DFT results

- Ta2BeO4 (#194): HSE06 hybrid DFT V/N 10 Å^3/atom
- FeMnMgS3 (#129): r2SCAN+rVV10 V/N 18 Å^3/atom
- Al2Cu4Co (#166): HSE06 hybrid DFT (remark: doubtful) V/N 13 Å^3/atom
- Pt2NbMg (#123): r2SCAN meta-GGA V/N 16 Å^3/atom
- La2SrTe3 (#164): r2SCAN+rVV10 V/N 35 Å^3/atom
- chalcopyrite BeSiN2 (#122): HSE06 hybrid DFT V/N 8 Å^3/atom; vs measured: BeSiN2 (Pna21): volume 8.36 Å³/atom (diffraction)
- cubic MoC (Fm-3m): MS-B86bl V/N 10 Å^3/atom
- BaGe2As2 (#105): r2SCAN meta-GGA V/N 27 Å^3/atom; vs measured: volume 26.26 Å³/atom (diffraction)
- Nb2Ni3Ir3 (Pmmm): r2SCAN meta-GGA V/N 14 Å^3/atom
- Rh2Mg9Ca3 (#71): r2SCAN meta-GGA V/N 24 Å^3/atom
- Ca6N3IF2 (#164): r2SCAN meta-GGA V/N 18 Å^3/atom
- MnV4Si3 (#140): r2SCAN meta-GGA V/N 13 Å^3/atom
- Pt3Pd3Fe2 (#69): MACE-MPA-0 (machine-learned potential) V/N 15 Å^3/atom
- PtRh6Cr2 (#12): r2SCAN meta-GGA V/N 14 Å^3/atom
- chalcopyrite-type ZnSiP2: GAM V/N 19 Å^3/atom
- Zn2Pt2YSr (#164): BEEF-vdW V/N 23 Å^3/atom